When n-type carriers in BaGeB2S6 (P1) is calculated with HSE06 + SOC, the Seebeck coefficient at 900 K (doping 1e+18 per cm³) is -737 μV/K, the Seebeck coefficient at 900 K (doping 1e+19 per cm³) is -538 μV/K, the Seebeck coefficient at 900 K (doping 1e+20 per cm³) is -341 μV/K and the Seebeck coefficient at 900 K (doping 1e+21 per cm³) is -151 μV/K.
We ran r2SCAN with HSE06's shift on a-Ge–Te–Se (23 at.% Ge, 66 at.% Te and 11 at.% Se) (remark: a learned potential made the glass) and found that its refractive index at 1550 nm is 4.175.
We ran DFT-r2SCAN on ScAlGe (Pnma) and found that its mean interband ε2 from 800 to 2500 nm is 41.
We ran r2SCAN+U on langbeinite-type Cs2Ni2Mo3O12 and found that its net magnetic moment is 0.0 μB per atom.
When hole transport in natroxalate (Na2C2O4) is calculated with r2SCAN + SOC (remark: The holes are so heavy that they may hop rather than move in bands, which the calculation assumes), the Seebeck coefficient at 600 K (doping 1e+18 per cm³) is 860 μV/K, the Seebeck coefficient at 600 K (doping 1e+19 per cm³) is 661 μV/K, the Seebeck coefficient at 600 K (doping 1e+20 per cm³) is 462 μV/K and the Seebeck coefficient at 600 K (doping 1e+21 per cm³) is 262 μV/K.
When AgNbCl6 (C2/m) is calculated with r2SCAN+rVV10, the hole density of states mass is 3.2 m_e, the effective density of valence states at 300 K is 1.4e+20 per cm³ and the distance to the next valence band is 0.48 eV.
In the lab, ZnAs (Pbca) shows a = 5.677, b = 7.28, c = 7.559 Å (X-ray diffraction, on the paper's own axes). We ran BLYP on ZnAs (Pbca) and found that its lattice constant a is 5.969 Å, its lattice constant b is 7.445 Å and its lattice constant c is 7.828 Å.
When K2LiAlBi2 (Ibam) is calculated with r2SCAN+rVV10, the bulk modulus is 22 GPa.
When CsZnAuS2 (Cmme) is calculated with r2SCAN+rVV10 shifted to the HSE06 gap, the calculated onset above band gap is 0.07 eV, the onset of direct absorption at 10 per μm is 3.54 eV, the direct absorption at 589 nm is 0.00 per μm and the efficiency of an ideal solar cell 0.5 μm thick by direct absorption is 7.1 %.
When LiAl2S3I (Cm) is calculated with optB88-vdW (remark: doubtful), the hole mass (harmonic mean over directions) is 0.738 m_e.
When CsInPo2 (I4/mcm) is calculated with r2SCAN shifted to the HSE06 gap + SOC, the calculated onset above band gap is 0.45 eV, the onset of direct absorption at 10 per μm is 1.69 eV, the direct absorption at 589 nm is 25 per μm and the efficiency of an ideal solar cell 0.5 μm thick by direct absorption is 18.2 %.
We ran DFT-r2SCAN on Sr2ZnPtO6 (R-3) and found that its net magnetic moment is 0.2 μB per atom.